Computed values

[harmonic phonons (r2SCAN, with PBEsol+U's Born charges)] Li5Zn2Ni3In5O15 (Cmcm, No. 63): vibrational entropy S_vib at 298 K (r2SCAN) = 630 J/(mol K), harmonic heat capacity CV at 298 K (r2SCAN) = 612 J/(mol K), max. phonon frequency at q = 0 (r2SCAN, without NAC) = 608 1/cm, phonon ω_min (r2SCAN, negative if imaginary, else 0) = 0 1/cm, lowest zone-centre optical mode frequency calculated with r2SCAN (negative if imaginary) = 33 1/cm, ⟨ωph⟩ (r2SCAN) = 308 1/cm
[r2SCAN, harmonic] TiMoB2 (Amm2): vibrational entropy S_vib at 298 K (r2SCAN) = 54.0 J/(mol K), max. phonon frequency at q = 0 (r2SCAN, without NAC) = 682 1/cm, phonon ω_min (r2SCAN, negative if imaginary, else 0) = 0 1/cm, lowest zone-centre optical mode frequency calculated with r2SCAN (negative if imaginary) = 263 1/cm, ⟨ωph⟩ (r2SCAN) = 434 1/cm, DFT-r2SCAN zero point energy = 80.8 meV/atom
[r2SCAN, harmonic] La2Ir4ZnGe3 (P-4m2, No. 115): vibrational entropy S_vib at 298 K (r2SCAN) = 390 J/(mol K), max. phonon frequency at q = 0 (r2SCAN, without NAC) = 265 1/cm, phonon ω_min (r2SCAN, negative if imaginary, else 0) = 0 1/cm, lowest zone-centre optical mode frequency calculated with r2SCAN (negative if imaginary) = 57 1/cm, ⟨ωph⟩ (r2SCAN) = 138 1/cm, DFT-r2SCAN zero point energy = 25.6 meV/atom
[r2SCAN, harmonic] Y2Pt8B (Amm2, No. 38): vibrational entropy S_vib at 298 K (r2SCAN) = 439 J/(mol K), max. phonon frequency at q = 0 (r2SCAN, without NAC) = 647 1/cm, phonon ω_min (r2SCAN, negative if imaginary, else 0) = 0 1/cm, lowest zone-centre optical mode frequency calculated with r2SCAN (negative if imaginary) = 36 1/cm, ⟨ωph⟩ (r2SCAN) = 147 1/cm, DFT-r2SCAN zero point energy = 27.3 meV/atom
[r2SCAN, harmonic] Ba2InNbO6 (Fm-3m): vibrational entropy S_vib at 298 K (r2SCAN) = 248 J/(mol K), max. phonon frequency at q = 0 (r2SCAN, without NAC) = 797 1/cm, phonon ω_min (r2SCAN, negative if imaginary, else 0) = 0 1/cm, lowest zone-centre optical mode frequency calculated with r2SCAN (negative if imaginary) = 65 1/cm, ⟨ωph⟩ (r2SCAN) = 289 1/cm, DFT-r2SCAN zero point energy = 53.8 meV/atom
[r2SCAN, harmonic] Cu6InO8 (Fm-3m, No. 225): vibrational entropy S_vib at 298 K (r2SCAN) = 290 J/(mol K), max. phonon frequency at q = 0 (r2SCAN, without NAC) = 591 1/cm, phonon ω_min (r2SCAN, negative if imaginary, else 0) = 0 1/cm, lowest zone-centre optical mode frequency calculated with r2SCAN (negative if imaginary) = 122 1/cm, ⟨ωph⟩ (r2SCAN) = 344 1/cm, DFT-r2SCAN zero point energy = 64.0 meV/atom
[r2SCAN, harmonic] V3N2 (R-3c, No. 167): vibrational entropy S_vib at 298 K (r2SCAN) = 79.0 J/(mol K), max. phonon frequency at q = 0 (r2SCAN, without NAC) = 648 1/cm, phonon ω_min (r2SCAN, negative if imaginary, else 0) = 0 1/cm, lowest zone-centre optical mode frequency calculated with r2SCAN (negative if imaginary) = 222 1/cm, ⟨ωph⟩ (r2SCAN) = 392 1/cm, DFT-r2SCAN zero point energy = 73.0 meV/atom
[r2SCAN, harmonic] Sr2HfO4 (P42/ncm, No. 138): vibrational entropy S_vib at 298 K (r2SCAN) = 179.9 J/(mol K), max. phonon frequency at q = 0 (r2SCAN, without NAC) = 822 1/cm, phonon ω_min (r2SCAN, negative if imaginary, else 0) = 0 1/cm, lowest zone-centre optical mode frequency calculated with r2SCAN (negative if imaginary) = 44 1/cm, ⟨ωph⟩ (r2SCAN) = 276 1/cm, DFT-r2SCAN zero point energy = 51.3 meV/atom
[r2SCAN, harmonic] holmium oxysulfate (Ho2O2(SO4)) (C2/c, No. 15): vibrational entropy S_vib at 298 K (r2SCAN) = 170.1 J/(mol K), max. phonon frequency at q = 0 (r2SCAN, without NAC) = 1181 1/cm, phonon ω_min (r2SCAN, negative if imaginary, else 0) = 0 1/cm, lowest zone-centre optical mode frequency calculated with r2SCAN (negative if imaginary) = 77 1/cm, ⟨ωph⟩ (r2SCAN) = 440 1/cm, DFT-r2SCAN zero point energy = 81.8 meV/atom
[r2SCAN, harmonic] Y8Si11 (Imm2, No. 44): vibrational entropy S_vib at 298 K (r2SCAN) = 519 J/(mol K), max. phonon frequency at q = 0 (r2SCAN, without NAC) = 438 1/cm, phonon ω_min (r2SCAN, negative if imaginary, else 0) = 0 1/cm, lowest zone-centre optical mode frequency calculated with r2SCAN (negative if imaginary) = 75 1/cm, ⟨ωph⟩ (r2SCAN) = 219 1/cm, DFT-r2SCAN zero point energy = 40.8 meV/atom
[r2SCAN, harmonic] Cu2CdSnTe4 (I-42m): vibrational entropy S_vib at 298 K (r2SCAN) = 352.0 J/(mol K), max. phonon frequency at q = 0 (r2SCAN, without NAC) = 187 1/cm, phonon ω_min (r2SCAN, negative if imaginary, else 0) = 0 1/cm, lowest zone-centre optical mode frequency calculated with r2SCAN (negative if imaginary) = 44 1/cm, ⟨ωph⟩ (r2SCAN) = 112 1/cm, DFT-r2SCAN zero point energy = 20.9 meV/atom; vs experiment: highest zone-centre phonon 196 cm⁻¹ (powder, Raman)
[r2SCAN, harmonic] Ni7PdSn8 (P-1): vibrational entropy S_vib at 298 K (r2SCAN) = 568 J/(mol K), max. phonon frequency at q = 0 (r2SCAN, without NAC) = 265 1/cm, phonon ω_min (r2SCAN, negative if imaginary, else 0) = 0 1/cm, lowest zone-centre optical mode frequency calculated with r2SCAN (negative if imaginary) = 64 1/cm, ⟨ωph⟩ (r2SCAN) = 151 1/cm, DFT-r2SCAN zero point energy = 28.0 meV/atom
[r2SCAN, harmonic] LiEr4Ge4 (Pnma): vibrational entropy S_vib at 298 K (r2SCAN) = 333.0 J/(mol K), max. phonon frequency at q = 0 (r2SCAN, without NAC) = 370 1/cm, phonon ω_min (r2SCAN, negative if imaginary, else 0) = 0 1/cm, lowest zone-centre optical mode frequency calculated with r2SCAN (negative if imaginary) = 51 1/cm, ⟨ωph⟩ (r2SCAN) = 147 1/cm, DFT-r2SCAN zero point energy = 27.4 meV/atom
[r2SCAN, harmonic] MgZn2Se3 (Cc, No. 9): vibrational entropy S_vib at 298 K (r2SCAN) = 209.4 J/(mol K), max. phonon frequency at q = 0 (r2SCAN, without NAC) = 298 1/cm, phonon ω_min (r2SCAN, negative if imaginary, else 0) = 0 1/cm, lowest zone-centre optical mode frequency calculated with r2SCAN (negative if imaginary) = 56 1/cm, ⟨ωph⟩ (r2SCAN) = 166 1/cm, DFT-r2SCAN zero point energy = 30.9 meV/atom
[r2SCAN, harmonic] MnFe8 (I4/mmm, No. 139): vibrational entropy S_vib at 298 K (r2SCAN) = 240.3 J/(mol K), max. phonon frequency at q = 0 (r2SCAN, without NAC) = 295 1/cm, phonon ω_min (r2SCAN, negative if imaginary, else 0) = 0 1/cm, lowest zone-centre optical mode frequency calculated with r2SCAN (negative if imaginary) = 130 1/cm, ⟨ωph⟩ (r2SCAN) = 212 1/cm, DFT-r2SCAN zero point energy = 39.5 meV/atom
[r2SCAN, harmonic] ScNiBC (P4/nmm): vibrational entropy S_vib at 298 K (r2SCAN) = 65.6 J/(mol K), max. phonon frequency at q = 0 (r2SCAN, without NAC) = 1161 1/cm, phonon ω_min (r2SCAN, negative if imaginary, else 0) = 0 1/cm, lowest zone-centre optical mode frequency calculated with r2SCAN (negative if imaginary) = 123 1/cm, ⟨ωph⟩ (r2SCAN) = 405 1/cm, DFT-r2SCAN zero point energy = 75.3 meV/atom
[r2SCAN, harmonic] Hf3AlN (Cmcm, No. 63): vibrational entropy S_vib at 298 K (r2SCAN) = 142.5 J/(mol K), max. phonon frequency at q = 0 (r2SCAN, without NAC) = 531 1/cm, phonon ω_min (r2SCAN, negative if imaginary, else 0) = 0 1/cm, lowest zone-centre optical mode frequency calculated with r2SCAN (negative if imaginary) = 93 1/cm, ⟨ωph⟩ (r2SCAN) = 235 1/cm, DFT-r2SCAN zero point energy = 43.7 meV/atom
[r2SCAN, harmonic] cubic barium stannate (BaSnO3): vibrational entropy S_vib at 298 K (r2SCAN) = 120.0 J/(mol K), max. phonon frequency at q = 0 (r2SCAN, without NAC) = 615 1/cm, phonon ω_min (r2SCAN, negative if imaginary, else 0) = 0 1/cm, lowest zone-centre optical mode frequency calculated with r2SCAN (negative if imaginary) = 132 1/cm, ⟨ωph⟩ (r2SCAN) = 291 1/cm, DFT-r2SCAN zero point energy = 54.2 meV/atom; vs experiment: highest zone-centre phonon 723 cm⁻¹ (cubic perovskite, single crystal, LO3 mode, flux-grown, far-IR spectroscopy)
[r2SCAN, harmonic] Ti5Sn3O (P63/mcm, No. 193): vibrational entropy S_vib at 298 K (r2SCAN) = 261.0 J/(mol K), max. phonon frequency at q = 0 (r2SCAN, without NAC) = 433 1/cm, phonon ω_min (r2SCAN, negative if imaginary, else 0) = 0 1/cm, lowest zone-centre optical mode frequency calculated with r2SCAN (negative if imaginary) = 93 1/cm, ⟨ωph⟩ (r2SCAN) = 201 1/cm, DFT-r2SCAN zero point energy = 37.4 meV/atom
[r2SCAN, harmonic] Sc6MoO12 (R-3): vibrational entropy S_vib at 298 K (r2SCAN) = 325 J/(mol K), max. phonon frequency at q = 0 (r2SCAN, without NAC) = 804 1/cm, phonon ω_min (r2SCAN, negative if imaginary, else 0) = 0 1/cm, lowest zone-centre optical mode frequency calculated with r2SCAN (negative if imaginary) = 124 1/cm, ⟨ωph⟩ (r2SCAN) = 374 1/cm, DFT-r2SCAN zero point energy = 69.6 meV/atom
[r2SCAN, harmonic] PrNi4As2 (P42/mnm, No. 136): vibrational entropy S_vib at 298 K (r2SCAN) = 232.4 J/(mol K), max. phonon frequency at q = 0 (r2SCAN, without NAC) = 252 1/cm, phonon ω_min (r2SCAN, negative if imaginary, else 0) = 0 1/cm, lowest zone-centre optical mode frequency calculated with r2SCAN (negative if imaginary) = 92 1/cm, ⟨ωph⟩ (r2SCAN) = 162 1/cm, DFT-r2SCAN zero point energy = 30.2 meV/atom
[r2SCAN, harmonic] InAlN2 (Pna21, No. 33): vibrational entropy S_vib at 298 K (r2SCAN) = 64.0 J/(mol K), max. phonon frequency at q = 0 (r2SCAN, without NAC) = 736 1/cm, phonon ω_min (r2SCAN, negative if imaginary, else 0) = 0 1/cm, lowest zone-centre optical mode frequency calculated with r2SCAN (negative if imaginary) = 110 1/cm, ⟨ωph⟩ (r2SCAN) = 430 1/cm, DFT-r2SCAN zero point energy = 80.0 meV/atom
[r2SCAN, harmonic] Mn3Co2RuAs3 (Amm2, No. 38): vibrational entropy S_vib at 298 K (r2SCAN) = 293.4 J/(mol K), max. phonon frequency at q = 0 (r2SCAN, without NAC) = 279 1/cm, phonon ω_min (r2SCAN, negative if imaginary, else 0) = 0 1/cm, lowest zone-centre optical mode frequency calculated with r2SCAN (negative if imaginary) = 63 1/cm, ⟨ωph⟩ (r2SCAN) = 174 1/cm, DFT-r2SCAN zero point energy = 32.4 meV/atom
[r2SCAN, harmonic] Sr3Rh2Sb2 (Pbcm): vibrational entropy S_vib at 298 K (r2SCAN) = 293.3 J/(mol K), max. phonon frequency at q = 0 (r2SCAN, without NAC) = 194 1/cm, phonon ω_min (r2SCAN, negative if imaginary, else 0) = 0 1/cm, lowest zone-centre optical mode frequency calculated with r2SCAN (negative if imaginary) = 45 1/cm, ⟨ωph⟩ (r2SCAN) = 114 1/cm, DFT-r2SCAN zero point energy = 21.2 meV/atom
[r2SCAN, harmonic] PrPt8P2 (C2/m, No. 12): vibrational entropy S_vib at 298 K (r2SCAN) = 428 J/(mol K), max. phonon frequency at q = 0 (r2SCAN, without NAC) = 437 1/cm, phonon ω_min (r2SCAN, negative if imaginary, else 0) = 0 1/cm, lowest zone-centre optical mode frequency calculated with r2SCAN (negative if imaginary) = 61 1/cm, ⟨ωph⟩ (r2SCAN) = 150 1/cm, DFT-r2SCAN zero point energy = 27.9 meV/atom
[r2SCAN, harmonic] Ba3PtSb2 (Pnma, No. 62): vibrational entropy S_vib at 298 K (r2SCAN) = 302.4 J/(mol K), max. phonon frequency at q = 0 (r2SCAN, without NAC) = 138 1/cm, phonon ω_min (r2SCAN, negative if imaginary, else 0) = 0 1/cm, lowest zone-centre optical mode frequency calculated with r2SCAN (negative if imaginary) = 30 1/cm, ⟨ωph⟩ (r2SCAN) = 82 1/cm, DFT-r2SCAN zero point energy = 15.2 meV/atom
[r2SCAN, harmonic] CoNi4Be8 (P2/m, No. 10): vibrational entropy S_vib at 298 K (r2SCAN) = 213 J/(mol K), max. phonon frequency at q = 0 (r2SCAN, without NAC) = 603 1/cm, phonon ω_min (r2SCAN, negative if imaginary, else 0) = 0 1/cm, lowest zone-centre optical mode frequency calculated with r2SCAN (negative if imaginary) = 88 1/cm, ⟨ωph⟩ (r2SCAN) = 378 1/cm, DFT-r2SCAN zero point energy = 70.4 meV/atom
[r2SCAN, harmonic] K2Au3 (Immm, No. 71): vibrational entropy S_vib at 298 K (r2SCAN) = 243.5 J/(mol K), max. phonon frequency at q = 0 (r2SCAN, without NAC) = 153 1/cm, phonon ω_min (r2SCAN, negative if imaginary, else 0) = 0 1/cm, lowest zone-centre optical mode frequency calculated with r2SCAN (negative if imaginary) = 53 1/cm, ⟨ωph⟩ (r2SCAN) = 90 1/cm, DFT-r2SCAN zero point energy = 16.7 meV/atom
[r2SCAN, harmonic] kesterite CZTSe (Cu2ZnSnSe4): vibrational entropy S_vib at 298 K (r2SCAN) = 306.4 J/(mol K), max. phonon frequency at q = 0 (r2SCAN, without NAC) = 225 1/cm, phonon ω_min (r2SCAN, negative if imaginary, else 0) = 0 1/cm, lowest zone-centre optical mode frequency calculated with r2SCAN (negative if imaginary) = 61 1/cm, ⟨ωph⟩ (r2SCAN) = 142 1/cm, DFT-r2SCAN zero point energy = 26.3 meV/atom; vs experiment: highest zone-centre phonon 236 cm⁻¹ (powder, Raman)
[r2SCAN, harmonic] Zn2Al2S5 (C2, No. 5): vibrational entropy S_vib at 298 K (r2SCAN) = 232.2 J/(mol K)
[harmonic phonons (r2SCAN, with PBEsol+U's Born charges)] triclinic copper tungstate (CuWO4): vibrational entropy S_vib at 298 K (r2SCAN) = 115.2 J/(mol K), harmonic heat capacity CV at 298 K (r2SCAN) = 110.4 J/(mol K), max. phonon frequency at q = 0 (r2SCAN, without NAC) = 896 1/cm, phonon ω_min (r2SCAN, negative if imaginary, else 0) = 0 1/cm, lowest zone-centre optical mode frequency calculated with r2SCAN (negative if imaginary) = 95 1/cm, ⟨ωph⟩ (r2SCAN) = 384 1/cm; vs experiment: standard entropy 129 J/(mol K) (298 K), highest zone-centre phonon 905.9 cm⁻¹ (single crystal, Raman scattering)
[harmonic phonons (r2SCAN, with PBEsol+U's Born charges)] Li4BiFeTe2O12 (P1): vibrational entropy S_vib at 298 K (r2SCAN) = 344 J/(mol K), harmonic heat capacity CV at 298 K (r2SCAN) = 372 J/(mol K), max. phonon frequency at q = 0 (r2SCAN, without NAC) = 745 1/cm, phonon ω_min (r2SCAN, negative if imaginary, else 0) = 0 1/cm, lowest zone-centre optical mode frequency calculated with r2SCAN (negative if imaginary) = 91 1/cm, ⟨ωph⟩ (r2SCAN) = 380 1/cm